First-principles data

Formula; Space group; System; Method; Remark; Result; measured
UCrAlO6; P-31c, No. 163; -; r2SCAN+U; -; "effective hole mass parallel to the ab plane 5.4 mₑ; hole effective mass along the c axis 4.1 mₑ"; -
PdCsBr3; C2/m, No. 12; +4.5% (100) biaxial strain, out-of-plane dimension fixed; r2SCAN+D3(BJ)-ATM; -; "frequency of the lowest Γ-point optical mode (negative values denote imaginary frequencies) 19.27 cm⁻¹; ε_∞ (isotropic average) 3.325; directionally averaged long-wavelength refractive index 1.823"; -
SnZnRhNi; F-43m, No. 216; -; DFT-r2SCAN; -; "plasma frequency 6.29 eV; r.m.s. Fermi speed 6.03 ×10⁵ m/s; figure of merit ρ_0λ 8.03 ×10⁻¹⁶ Ω m²"; -
NaAuBr4·2H2O; Pnma, No. 62; -; r2SCAN+rVV10; -; "minimum O–H interatomic distance 0.97 angstrom; minimum Na–O interatomic distance 2.40 angstrom; minimum Au–Br interatomic distance 2.44 angstrom"; -
Y2ZrO5; Pnma; -; DFT-r2SCAN; -; "rms displacement u_rms of Y along [100] at T = 298 K 0.061 angstrom; root mean square displacement (RMSD) of Y along the crystallographic b axis at 298 K 0.060 angstrom; rms displacement of Y along c at 298 K 0.062 angstrom; rms displacement u_rms of Zr along [100] at T = 298 K 0.055 angstrom; root mean square displacement (RMSD) of Zr along the crystallographic b axis at 298 K 0.049 angstrom; rms displacement of Zr along c at 298 K 0.056 angstrom"; -
Bi2Sn2La5; Cmce, No. 64; -; r2SCAN+rVV10; -; "electric field gradient V_zz at Sn 14.3 ×10²¹ V/m²; Sn quadrupolar asymmetry parameter η_Q 0.12; electric field gradient V_zz at Bi 11.9 ×10²¹ V/m²; Bi quadrupolar asymmetry parameter η_Q 0.81; magnitude of C_Q(Bi) 122 MHz; maximum bismuth nuclear quadrupole resonance (NQR) frequency 19.2 MHz"; -
Li4PaHf3S8; R-3m; -; DFT-r2SCAN; -; ΔE_f -1.7 eV/atom; -
BaNiSi2; P21/m; -; DFT-r2SCAN; -; theoretical E_g 0.0 eV; -
CuPd6Zr; P4/mmm, No. 123; -; DFT-r2SCAN; -; "ε″ (interband, 0.5 eV) 43; ε″ (interband, 0.75 eV) 35; ε″ (interband, 1 eV) 44; ε″ (interband, 1.25 eV) 27; ε″ (interband, 1.5 eV) 19; ε″ (interband, 2 eV) 28"; -
CdBeSeTe; Pmm2, No. 25; +1.5% (100) biaxial strain, out-of-plane dimension fixed; PET-MAD-S 1.6 (machine-learned potential); -; frequency of the lowest Γ-point optical mode (negative values denote imaginary frequencies) 66.33 cm⁻¹; -
MgCu3; Pm-3m, No. 221; at the lattice parameters of Cu3Ag; DFT-PBEsol; -; theoretical E_g 0.0 eV; -
SnNi14Ta; P4/mmm, No. 123; -; DFT-r2SCAN; -; DOS at the Fermi level 1.07 per eV per atom; -
W3Y2Ba6O18; R-3m, No. 166; -; DFT-r2SCAN; -; "electronic contribution to the dielectric constant 4.35; ionic contribution to the dielectric constant 27.4; refractive index 2.08; refractive index anisotropy (Δn) 0.050; reflectivity below the band gap 0.124; electronic polarizability 54.2 Å³ per formula unit"; -
BaZnO2; Pna21; -; DFT-r2SCAN; -; V/N 17 Å^3/atom; BaZnO2 (P3121): volume 17.00 Å³/atom (diffraction)
SnBaSi3O9; P-6c2, No. 188; chromium at the tin position (Cr_{Sn}); r2SCAN with HSE06 band edges; -; emission linewidth at 300 K for electron capture by the 0 charge state 0.75 eV; -
Mn3VO6; Cmc21; -; r2SCAN+U; -; separation of the two highest valence bands in the VBM spin channel 0.26 eV; -
ZnSr2SbN; P2_1/m, No. 11; free holes; r2SCAN + spin-orbit coupling; The undoped crystal's own electrons and holes change the coefficient by 10 μV/K or more up to 10¹⁹ per cm³ at 900 K, and the second set's often at heavier doping and lower temperature too. Those values hang on the gap, and on giving electrons and holes the same relaxation time. r2SCAN usually makes a gap too narrow. HSE06 gives these bands a gap of 1.00 eV; "Seebeck coefficient at 600 K and a carrier concentration of 1e+18 cm⁻³ 492 μV/K; Seebeck coefficient at 600 K and a carrier concentration of 1e+19 cm⁻³ 305 μV/K; Seebeck coefficient at 600 K and a carrier concentration of 1e+20 cm⁻³ 138 μV/K"; -
V2ZrS; Cmcm, No. 63; at the lattice parameters of ZrTi2S; DFT-r2SCAN; -; "D(E) averaged from about 0.2 eV below to about 0.2 eV above E_F 0.563 states/eV per atom; Voigt–Reuss–Hill shear modulus 76.87 GPa; modulus of elasticity (Hill average) 186.1 GPa; ν (Hill average) 0.210; polycrystalline longitudinal elastic wave velocity v_l 6.058 km s⁻¹; polycrystalline transverse sound velocity 3.669 km s⁻¹"; -
SnPbSe2; R3m, No. 160; -; DFT-PBEsol; without LO-TO splitting; highest optical phonon frequency at Γ 153 cm⁻¹; -
Sn2PdCa; Cmcm, No. 63; -; PBEsol+DMFT; -; "maximum long-time d-shell magnetic moment in the paramagnetic phase 0.010 μB; largest instantaneous d-shell moment m_inst 0.658 μB; quasi-particle mass in units of the bare band mass 1.004"; -
mückeite (NiCuBiS3); -; -; DFT-r2SCAN; -; "conduction-band effective mass along c 0.62 mₑ; m_e* along a 0.67 mₑ; electron effective mass along b 0.80 mₑ"; -
MnSr8Ge; P4/nmm, No. 129; wavelength: 555, thickness: 10; r2SCAN, for the best-conducting or the mean polarisation; above a zero of ε1 at 0.22 eV that is too damped to count; E_pl of the lowest plasmon mode (best-conducting or average polarization) 4.22 eV; -
InNb14Ti; P4/mmm, No. 123; -; DFT-r2SCAN; -; bulk modulus 165 GPa; -
ZB gallium monoarsenide; -; selenium–indium defect pair (Se_{As}–In_{Ga}); DFT-HSE06; -; binding energy of the complex (energy cost of separating the pair) for In_{Ga}^{0} + Se_{As}^{+} → (In_{Ga}–Se_{As})^{+} 0.09 eV; -